Computed values

Tl3LiTe2S6 (C2/m) / HSE06 / calculated band-gap energy 0.64 eV
Ag6BaSe4 (P-6m2) / r²SCAN / average QTAIM atomic volume of Ag 19.6 Å³ / average QTAIM atomic volume of Ba 25.7 Å³ / average QTAIM atomic volume of Se 25.4 Å³
AlScYLaO6 (R3) / MACE-MPA-0+D3(BJ) (machine-learned potential) (remark: without LO-TO splitting) / ω_max(Γ) 701 cm-1
Mg2ScBa (P4/mmm) / r²SCAN / absorption cross section per unit volume of a small sphere in water from 400 to 700 nm 30 μm²/μm³ / absorption cross section per unit volume of a small sphere in water from 700 to 1350 nm 7.3 μm²/μm³
ZrSb (Cmcm), (010) surface, film 10.4 angstroms in thickness / GGA-PBEsol / average DOS within approximately ±0.2 eV of the Fermi level 0.730 states/eV per atom
ordered Sr0.8Ca0.2FeO3 (P4/m) / HSE06 / maximum absolute local magnetic moment on Fe (atomic-sphere integration) 3.55 μB
stannite-type GaZn2CuSe4 / AMSET without the carriers' screening of phonons (r²SCAN's bands fitted to HSE06's, with spin-orbit coupling) / POP share of the total hole scattering rate at 600 K (pure crystal) 97 % / best-to-worst-axis S²σ ratio at 600 K from AMSET, at the hole concentration that maximises the best-axis S²σ 1.0 / AMSET best-axis power factor S²σ at optimal hole doping at 600 K 16.4 μW/(cm K²) / electrical conductivity σ computed with AMSET for 10¹⁹ cm⁻³ hole doping at 600 K 25 S/cm / AMSET-calculated mobility at 600 K for a hole concentration of 10¹⁹ cm⁻³ 15 cm²/(V s)
CaP4 (P21/c) / r²SCAN / average electron effective mass 0.80 m_e
Re3Pr2B6 (C2/c) / r²SCAN / Pr 5d PDOS at E_F (states/eV/Pr atom) 0.35 / Re 5d PDOS at E_F (states/eV/Re atom) 0.90 / B 2p PDOS at E_F (states/eV/B atom) 0.13
a-Ge-Se-As (35 at.% Se and 21 at.% As, balance Ge) / r²SCAN+rVV10 (remark: a learned potential made the glass) / density ρ 4.81 g cm⁻³
CsKNaSb (P-3m1), -1.5% uniaxial strain along [11-20] / PET-OMat-S (machine-learned potential) / lowest optical-branch frequency at the BZ center (negative for an imaginary mode) 30.79 cm-1
Pd12MgSc3 (P4/mmm) / r²SCAN / Drude plasma energy ħΩ_p 4.36 eV / rms electron group velocity at E_F 3.93 ×10⁵ m/s / ρλ 12.1 ×10⁻¹⁶ Ω m² / smallest intraband plasma frequency 3.64 eV / highest plasma frequency ω_p in any direction 4.68 eV / resistivity–mean free path product along the best axis 10.9 ×10⁻¹⁶ Ω m²
V2P3O12 (P-1) / r²SCAN+U / magnetization M 0.06 μB/atom
titanium aluminum carbide 312 MAX phase / HSE06 / Debye temp. 827 K [observed: Debye temperature = 758 K (polycrystal, from elastic constants, ultrasonic pulse-echo)]
ordered In0.5Al0.5PS4 (P222) / r²SCAN and r²SCAN+rVV10 / highest linear electro-optical (Pockels) coefficient 2.62 pm/V / maximum n³r 19.9 pm/V / max. EO figure of merit n³r/ε_r (ε_r parallel to the field) 3.51 pm/V
Ca2Pd3PtSn4 (P-4m2) / r²SCAN / Ca-site V_zz 0.42 ×10²¹ V/m² / calcium electric field gradient (EFG) asymmetry parameter 0.47 / magnitude of C_Q(Ca) 0.412 MHz / max. NQR freq. (Ca) 0.086 MHz